Compound	Space group	Case	Functional	ab-plane electron-phonon resistivity at room temperature [micro-ohm cm]	ρc (phonon-limited, 300 K) [micro-ohm cm]	Electron-phonon mass enhancement parameter λ	Electron mean free path at room temperature [nm]	expt.
hexagonal WC	P-6m2	+1.2% uniaxial strain along [0001]	r²SCAN	14.52	10.96	0.140	26.49	unstrained WC (P-6m2): resistivity = 19 μΩ cm
AuCu3-type YIn3	Pm-3m	+1.5% biaxial strain in the (001) plane	GGA-PBEsol	14.07	12.08	0.440	9.643	unstrained YIn3 (Pm-3m): resistivity = 8 μΩ cm (single crystal, 295 K, four-wire resistance)